compound & space group & case & experimental value & theory & remark & result \\
\hline
monoclinic Cs2Cu2Si8O19 & #11 & - & - & DFT (r2SCAN) & - & electron DOS mass mde 23 mₑ; 300 K effective density of conduction-band states NC 2.7e+21 per cm³; energy of the next same-spin conduction band above the lowest conduction band 0.00 eV; hole DOS effective mass 22 mₑ; hole effective density of states (Nv) at 300 K 2.6e+21 per cm³; energy offset ΔE to the next same-spin valence band 0.00 eV \\
triclinic Mg3FeO4 (magnesium iron oxide) & #2 & - & - & r²SCAN+U & - & shortest Mg–O bond length 2.07 Å; shortest Fe–O bond length 2.12 Å \\
Hf3NbAl2C2 & P3m1 & - & - & PET-MAD-S 1.6 (machine-learned potential) & - & single-crystal elastic constant C44 122.5 GPa; Poisson's ratio (Voigt–Reuss–Hill average) 0.185; vL (polycrystal) 5.595 km s⁻¹; isotropic aggregate VS 3.476 km s⁻¹; Debye temperature (elastic) 454.1 K \\
trigonal CaRhRuO6 (calcium rhodium ruthenium oxide) & #163 & - & - & DFT (r2SCAN) & - & elastic constant C11 238 GPa; elastic constant C12 139 GPa; elastic constant C13 65.1 GPa; elastic constant C33 101 GPa; elastic constant C44 42.2 GPa; elastic constant C15 10.4 GPa \\
GeS2 & P42/nmc & start: r²SCAN & - & G₀W₀@r²SCAN & - & smallest direct quasiparticle gap from G0W0 on top of r2SCAN 2.92 eV; smallest vertical gap minus band gap by single-shot GW on r2SCAN orbitals 0.18 eV \\
FeSi-type CrSi & - & - & volume 12.33 Å³/atom (diffraction) & optB86b-vdW & - & volume per atom 12 Å³ per atom \\
Ba5Se4Te & I4/m & - & - & DFT (PBEsol) & - & lowest ω_opt(Γ) (< 0 if imaginary) 52.71 1/cm; average ε∞ 5.672; mean phonon thermal conductivity κph at a temperature of 300 K 3.949 W/(m·K); κL perpendicular to c at 300 K 3.883 W/(m·K); lattice thermal conductivity κL along c at 300 K 4.080 W/(m·K); κl,avg (300 K, no isotope scattering) 3.997 W/(m·K) \\
HfIr3(100)/hexagonal BN(0001) interface & - & - & - & r²SCAN+rVV10 with HSE06 band edges & this method failed a lab check: a barrier's change between two metals on one substrate & electron injection barrier 2.44 eV; hole injection barrier 3.08 eV \\
trigonal Ba-La-Au-Zn compound BaLaAu2Zn2 & #164 & - & - & DFT (r2SCAN) & - & plasma frequency 4.16 eV; root mean square (RMS) electron velocity on the Fermi surface 5.67 ×10⁵ m/s; ρ·λ 17.5 ×10⁻¹⁶ Ω m²; lowest plasma frequency ωp 2.68 eV; highest plasma frequency ωp in any direction 4.72 eV; electrical resistivity times electron mean free path (ρ·λ) for transport along the best axis 13.9 ×10⁻¹⁶ Ω m² \\
rhombohedral PuHI2 & #160 & - & - & r²SCAN+rVV10 & - & vertical distance between the top and bottom atoms of a layer 4.30 Å; layer strain upon isolation from the bulk 0.0 %; bulk layer spacing d 7.75 Å; shortest interlayer contact 4.17 Å \\
cubic NH4At & #215 & (110) surface, 6.2 Å film & - & DFT-LDA & - & valence band maximum below the vacuum level 5.1 eV \\
tetragonal Tl4SbAsBi2 & #82 & - & - & MACE-MPA-0 (machine-learned potential) & - & volume per atom 38 Å³ per atom \\
monoclinic Ti-Pd-Au compound TiPdAu4 & #12 & - & - & DFT (r2SCAN) & - & ε2 at 0.5 eV excluding the intraband (Drude) term 51; ε2 at 0.75 eV excluding the intraband (Drude) term 52; ε2 at 1 eV excluding the intraband (Drude) term 46; ε2 at 1.25 eV excluding the intraband (Drude) term 36; ε2 at 1.5 eV excluding the intraband (Drude) term 28; ε2 at 2 eV excluding the intraband (Drude) term 27 \\
orthorhombic Th3SnC (thorium tin carbide) & #63 & - & - & DFT (r2SCAN) & - & reflectivity for light of wavelength 450 nm 50 %; reflectivity for light of wavelength 550 nm 55 %; reflectivity for light of wavelength 633 nm 58 %; reflectivity for light of wavelength 650 nm 58 % \\
Fe2Rh9Cu & P4/mmm & - & - & DFT (r2SCAN) & - & plasma frequency 4.43 eV; root mean square (RMS) electron velocity on the Fermi surface 3.38 ×10⁵ m/s; ρ·λ 9.27 ×10⁻¹⁶ Ω m²; lowest plasma frequency ωp 3.64 eV; highest plasma frequency ωp in any direction 4.78 eV; electrical resistivity times electron mean free path (ρ·λ) for transport along the best axis 8.07 ×10⁻¹⁶ Ω m² \\
tetragonal LiPuF4 (lithium plutonium fluoride) & #88 & - & - & r²SCAN shifted to the HSE06 gap & - & refractive index perpendicular to the c axis at 589 nm 1.55; refractive index at 589 nm for light polarized along c 1.57 \\
Ca-Cu-Ga compound Ca2Cu2Ga & - & thin (100)-oriented layer, about 8 Å thick, with Cd for the outermost Ca & - & hybrid DFT (HSE06) & - & work function φ 4.3 eV \\
SbF3 & Ama2 & - & optical gap 4.3 eV (UV-vis-NIR absorption edge) & hybrid DFT (HSE06) & - & computed direct gap Eg^dir 6.35 eV; computed band gap with SOC 5.80 eV; computed direct band gap with SOC 6.02 eV \\
F-43m GaN(111)A on Pmc21 AlInN2(010) [wurtzite (10-10)] & - & - & - & r²SCAN+rVV10 & - & separation work 2.92 J m-2; closest atomic contact across the interface 1.95 Å; interface dipole barrier -0.676 eV \\
orthorhombic Sc-Hf-Zr compound ScHf5Zr2 & #42 & - & - & DFT (r2SCAN) & - & ΔEf 0.0 eV/atom \\
MgAu2F12 & P-4m2 & - & - & r²SCAN with spin–orbit coupling & - & band gap Eg including spin-orbit coupling (r2SCAN) 1.89 eV \\
wurtzite ZnO & P63mc & interstitial N, in the growth that favours it most & - & r²SCAN with HSE06 band edges & further charges may be stable & defect formation energy with EF halfway between the VBM and CBM 4.64 eV \\
cubic Cr-Os compound Cr2Os & #227 & - & - & PET-OMat-S (machine-learned potential) & - & ΔEf 0.0 eV/atom \\
rhombohedral K3Tl3CdI8 (potassium thallium cadmium iodide) & #166 & - & - & r²SCAN+rVV10 & - & potassium electric field gradient (Vzz) 0.72 ×10²¹ V/m²; potassium electric field gradient (EFG) asymmetry parameter 0.55; magnitude of the K quadrupole coupling constant 1.05 MHz; K NQR frequency ν_NQR (highest line) 0.550 MHz; thallium electric field gradient (Vzz) 4.45 ×10²¹ V/m²; thallium electric field gradient (EFG) asymmetry parameter 0.69 \\
tetragonal Ti-Mn-Pd compound Ti8MnPd3 & #123 & - & - & DFT (r2SCAN) & - & Ti 3d PDOS per atom integrated over occupied states 2.9; mean energy of the filled titanium 3d states measured from the Fermi level -1.43 eV; Mn 3d PDOS per atom integrated over occupied states 5.8; mean energy of the filled manganese 3d states measured from the Fermi level -2.19 eV; Pd 4d PDOS per atom integrated over occupied states 9.2; mean energy of the filled palladium 4d states measured from the Fermi level -4.08 eV \\
rhombohedral SbI3 & R-3 & Sb vacancy, in equilibrium with the phases into which the crystal would decompose & - & r²SCAN+rVV10 with HSE06 band edges & further charges may be stable & formation energy in the +1 charge state with the Fermi level at the valence band maximum 2.28 eV; formation energy in the 0 charge state with the Fermi level at the valence band maximum 2.86 eV; formation energy in the -1 charge state with the Fermi level at the valence band maximum 3.36 eV; formation energy in the -2 charge state with the Fermi level at the valence band maximum 3.85 eV; formation energy in the -3 charge state with the Fermi level at the valence band maximum 4.67 eV \\
amorphous Y2O3 & - & Ga on Y's site, mean over sites & - & hybrid DFT (HSE06) & this method failed its lab check; a learned potential made the glass; the carrier often lies away from the defect & charge-state transition level (1+/0) referenced to the VBM 0.92 eV; charge-state transition level (1+/0) under the CBM 4.28 eV \\
Ti0.367Zr0.633S3 & #11 & random solid solution & - & r²SCAN+rVV10 & - & average first-neighbour Ti–S interatomic distance 2.54 Å; average first-neighbour Zr–S interatomic distance 2.63 Å \\
orthorhombic Co2CuGe3 (cobalt copper germanide) & #19 & - & - & DFT (r2SCAN) & - & volume per atom 13 Å³ per atom \\
hexagonal La2Si (lanthanum silicide) & #189 & - & - & DFT (r2SCAN) & - & logarithmic derivative of the magnetic moment with respect to volume 5.79; B 41.6 GPa \\
orthorhombic Hf-Ti-Rh compound HfTiRh2 & #63 & - & - & DFT (r2SCAN) & - & ΔEf -0.8 eV/atom \\
monoclinic C10H10Li2O8S2 & #14 & - & - & r²SCAN+rVV10 & - & energy above the ground-state hull 151 meV atom⁻¹; energy of cohesion 4.88 eV/atom; D_calc 1.73 g/cm3 \\